Simulation summary

With DFT-PBEsol, we obtain for In2Au4BiSb (space group Pmm2) a theoretical band gap of 0.0 eV.
With hybrid DFT (HSE06), we obtain for Y4GeTeS2 (space group P2/m) a theoretical band gap of 0.0 eV.
Calculations on β-AgI (space group P63mc) (using the r2SCAN-rVV10 relaxed structure) with G₀W₀@r2SCAN yield a theoretical band gap of 3.0 eV. As measured, it has a band gap of 2.8 eV (wurtzite, 300 K).
With hybrid DFT (HSE06), we obtain for Cs2LuInI6 (space group P4/mmm) (P4/mmm order with 67% unlike pairs) a theoretical band gap of 1.8 eV.
Calculations on FeAsSe (space group P21/c) with DFT (r2SCAN) yield a theoretical band gap of 0.6 eV. In the lab, FeAsSe (P21/c) shows a band gap of 0.6 eV (arsenopyrite type, ceramic, thermal gap, from data at 600-900 K, resistivity versus temperature).
With hybrid DFT (HSE06), we obtain for C4H16Br6N2Sn (space group Pnnm) a theoretical band gap of 2.8 eV.
Calculations on LiScPtSn (space group F-43m) ((001) in-plane biaxial strain of +2%) with HSEsol yield a theoretical band gap of 1.0 eV.
With HISS, we obtain for MgCu2SiSe4 (space group I-42m) a theoretical band gap of 2.6 eV.
Calculations on NiCo2Te4 (space group Fd-3m) with hybrid DFT (HSE06) yield a theoretical band gap of 0.0 eV.
Calculations on ErBi2O4I (space group P4/mmm) with GW (G₀W₀@r2SCAN) (remark: 4f levels left out) yield a theoretical band gap of 2.8 eV.
With HSE06+D3(BJ), we obtain for C2H6Cl2SO (space group P21) (at a pressure of 2 GPa) a theoretical band gap of 3.7 eV.
With DFT (LDA), we obtain for Rb2Ca2PAs (space group P4mm) a theoretical band gap of 1.5 eV.
With hybrid DFT (HSE06), we obtain for Ca4MgF10 (space group I4/m) a theoretical band gap of 9.1 eV.
Calculations on Mg2CuGaSe4 (space group I-42m) (uniaxial strain ε = +1.6% along [110]) with HISS+SOC yield a theoretical band gap of 2.6 eV.
With DFT (r2SCAN), we obtain for SbNbO4 (space group I41/a) a theoretical band gap of 2.1 eV. Experimentally, SbNbO4 (Pna21) has a band gap of 3.12 eV (powder).
Calculations on kalsilite KAlSiO4 (space group P31c) with hybrid DFT (HSE06) yield a theoretical band gap of 6.3 eV.
With hybrid DFT (HSE06), we obtain for EuZn2As2 (space group P-3m1) a theoretical band gap of 0.5 eV. In experiments on EuZn2As2 (P-3m1), the band gap is 1.12 eV (roughly, a direct gap, at 300 K, by infrared reflectivity and transmission, on a single crystal).
Calculations on YIrSbO (space group P4/nmm) with DFT (r2SCAN) yield a theoretical band gap of 0.0 eV.
With hybrid DFT (HSE06), we obtain for K3PbIn3Br8 (space group R-3m) a theoretical band gap of 3.3 eV.
Calculations on Mg5NiO6 (space group C2/m) with r2SCAN+U yield a theoretical band gap of 4.4 eV.
Calculations on Ti3Rh2CoAl3 (space group P-62m) with hybrid DFT (HSE06) yield a theoretical band gap of 0.0 eV.
With hybrid DFT (HSE06), we obtain for Na2MgCuH5 (space group Cmc21) a theoretical band gap of 3.8 eV.
With hybrid DFT (HSE06), we obtain for InBr2I (space group P63/mmc) a theoretical band gap of 1.8 eV.
Calculations on C16H18O2 (space group Fdd2) with hybrid DFT (HSE06) yield a theoretical band gap of 4.3 eV.
With DFT (r2SCAN), we obtain for the (010) surface of Cs4IrO4 (space group C2/m) (10.0 Å film) a theoretical band gap of 0.5 eV.
With hybrid DFT (HSE06), we obtain for TaF5 (space group C2/m) a theoretical band gap of 7.8 eV.
Calculations on LiY2AuO2Te2 (space group P-4m2) (+2.4% uniaxial strain along [100]) with HISS yield a theoretical band gap of 1.6 eV.
Calculations on CsRbTe5 (space group Cm) with hybrid DFT (HSE06) yield a theoretical band gap of 1.0 eV.
With hybrid DFT (HSE06), we obtain for Tl2PbHgBr4 (space group C2/m) a theoretical band gap of 2.2 eV.
Calculations on B2S2O9 (space group C2) with r2SCAN+rVV10 yield a theoretical band gap of 7.7 eV.
Calculations on AuAgSn4 (space group P2/m) with DFT (r2SCAN) yield a theoretical band gap of 0.0 eV.
Calculations on VCl2F2 (space group P2/c) with hybrid DFT (HSE06) yield a theoretical band gap of 2.1 eV.